## Sn3Ni2 (P-3m1, #164)
GGA-PBEsol results
E_form: -0.12 eV atom⁻¹

## NaLiRhF5 (C2/c)
r²SCAN results
E_form: -2.48 eV atom⁻¹

## Y4S3O4 (Amm2, #38)
SevenNet-0+D3(BJ) (machine-learned potential) results
E_form: -3.01 eV atom⁻¹

## Ti2AlC (R-3m, #166)
GGA-PBEsol results
E_form: -0.72 eV atom⁻¹

## NiCuIn4 (P4/mmm, #123)
r²SCAN results
E_form: -0.14 eV atom⁻¹

## CsNi3Sc12Ge3Te12 (P-62m, #189)
r²SCAN results
E_form: -1.26 eV atom⁻¹

## Y2Co3Si5 (C2/c)
r²SCAN results
E_form: -0.71 eV atom⁻¹

## CaLa2Ag6 (P6/mmm, #191)
OFR2 results
remark: doubtful: it includes the strain energy of another functional's geometry
E_form: -0.26 eV atom⁻¹

## SrLi2Al3 (P6/mmm)
RPA@r²SCAN results
E_form: -0.24 eV atom⁻¹

## NaInAl2Br8 (P-3m1)
r²SCAN+rVV10 results
E_form: -1.23 eV atom⁻¹

## Co2MnSn (P4/mmm, #123)
r²SCAN results
E_form: -0.04 eV atom⁻¹
measured: Co2MnSn (Fm-3m): formation enthalpy = -62.5 kJ/mol (at 298 K, by direct synthesis calorimetry)

## TiTaGe (I4/mmm)
vdW-DF-C09 results
remark: doubtful: it includes the strain energy of another functional's geometry
E_form: -0.50 eV atom⁻¹

## paramelaconite (Cu4O3)
vdW-DF-cx results
E_form: -0.53 eV atom⁻¹

## Ta4Ga2N (Pbam)
r²SCAN results
E_form: -0.54 eV atom⁻¹

## Ag2CuSbSe4 (I-42m, #121)
r²SCAN+rVV10 results
E_form: -0.13 eV atom⁻¹

## CsSbF4 (Pbam, #55)
r²SCAN results
E_form: -2.75 eV atom⁻¹

## Li2Nb2FeRuPb2 (P-4m2, #115), 2/2 SL
GGA-PBEsol results
E_form: -0.04 eV atom⁻¹

## NbIr (P2/m, #10)
HSE results
E_form: -0.63 eV atom⁻¹

## HfAu (P4/nmm, #129)
rVV10 results
E_form: -0.53 eV atom⁻¹

## NaBaH2F (Pnma)
r²SCAN results
E_form: -1.52 eV atom⁻¹

## KCuTe (P-6m2, #187)
r²SCAN+rVV10 results
E_form: -0.68 eV atom⁻¹

## La6Cu2Al (Immm)
r²SCAN results
E_form: -0.14 eV atom⁻¹

## CsSmO2 (P63/mmc)
r²SCAN results
E_form: -2.81 eV atom⁻¹

## ordered Cs0.5K0.375Na0.125Br (R-3m, #166)
r²SCAN+rVV10 results
E_form: -1.95 eV atom⁻¹

## Sr2RhC2 (P-3m1, #164)
r²SCAN results
E_form: -0.29 eV atom⁻¹

## K2CuCl3 (I4/mmm)
GGA-PBEsol results
E_form: -1.30 eV atom⁻¹

## ZnIn2SnP4 (I-42m, #121)
r²SCAN results
E_form: -0.32 eV atom⁻¹

## TiRuPtAl (P4mm)
HSE results
remark: doubtful: it includes the strain energy of another functional's geometry
E_form: -1.09 eV atom⁻¹

## HfNiCuAl (P-3m1)
PET-OMat-S (machine-learned potential) results
E_form: -0.50 eV atom⁻¹

## PtCuSi2 (P21/m)
r²SCAN results
E_form: -0.30 eV atom⁻¹

## Lu3AlO6 (R-3, #148)
r²SCAN results
E_form: -3.71 eV atom⁻¹

## Mn2Ti3O8 (P4332, #212)
HSE results
E_form: -2.85 eV atom⁻¹